Simulation summary

Q: What does r2SCAN+rVV10 with independent particles and r2SCAN+rVV10's gap give for BiSI (space group Pnma)?
A: The electronic permittivity by independent particles is 8.59 and the spread of the onset of absorption between polarisations is 0.26 eV.

Q: What does r²SCAN give for ordered MoMn$_2$Ga$_{0.5}$Al$_{0.5}$ (space group R$\bar{3}$m)?
A: The anisotropy field in r2SCAN is 0.0 T, the magnetic hardness κ in r2SCAN is 0.00, the bound on the energy product in r2SCAN is 0 kJ/m³ and the magnetisation μ0M in r2SCAN is 1.09 T.

Q: What does r2SCAN+rVV10 give for Ba$_2$NiC$_2$Te (space group P2/c)?
A: The shear modulus is 17 GPa and the Young's modulus is 46 GPa.

Q: What does HSE06 give for caesium auride oxide (space group P6$_3$/mmc)?
A: The computed least direct gap is 2.46 eV.

Q: What does r²SCAN give for LiCoAs (space group P$\bar{6}$2m)?
A: The magnetic moment is 0.00 μB per atom.

As measured, SbOCl (P21/c) has a formation enthalpy of -374 kJ/mol (single crystal, 298 K).
Q: What does r2SCAN+rVV10 give for antimony chloride oxide (space group P2$_1$/m)?
A: The formation energy is -1.32 eV per atom.

When NiSi3P4 (I-42m) is measured, the thermal conductivity is 10 W/(m K) (polycrystal, 300 K, PPMS thermal transport option).
Task: estimate the PET-MAD-S 1.6+D3(BJ) (machine-learned potential) result for NiSi$_3$P$_4$ (space group I$\bar{4}$2m).
Answer: mean lattice thermal conductivity at 300 K 27.13 W/(m K), lattice thermal conductivity across the c axis at 300 K 28.30 W/(m K), lattice thermal conductivity along the c axis at 300 K 24.79 W/(m K) and mean lattice thermal conductivity at 300 K with a single isotope of each element 27.87 W/(m K)

Q: What does r2SCAN, averaged at 300 K give for AuAlS$_2$ (space group R$\bar{3}$m)?
A: The mean hole mass is 0.67 mₑ.